Calculated properties

compound  space group  case  theory  V/N [Å^3/atom]  lab value
(H3O)2Sr(SO4)2  R-3c  -  r2SCAN+rVV10  9.6  -
Ca3Zn2P2H4  I4/mmm, no. 139  -  PBE  15.3  -
CsGeI2Br  Pm  -  r2SCAN+rVV10  39.4  -
B20 PtAl  -  under 5 GPa pressure  LDA  13.8  -
La2CuNiO6  R-3  -  r2SCAN  11.3  -
In2Sn intermetallic  C2/m, no. 12  -  PBEsol  25.7  -
Cs2InAsI6  Fm-3m, no. 225  -  r2SCAN+rVV10  42.6  -
CsK2CoO4  I-42m  -  r2SCAN+U  19.5  -
TaAl2 intermetallic  I4/mmm, no. 139  -  CHGNet 0.3.0 (machine-learned potential)  16.7  -
SrNi2Ga3 intermetallic  P6/mmm, no. 191  -  r2SCAN  16.7  -
LiAs (lithium monoarsenide)  P21/c, no. 14  -  r2SCAN  18.1  volume = 18.01 Å³/atom (diffraction)
NiS  P42/mmc  -  PBEsol  15.3  NiS (R3m): volume = 14.02 Å³/atom (diffraction)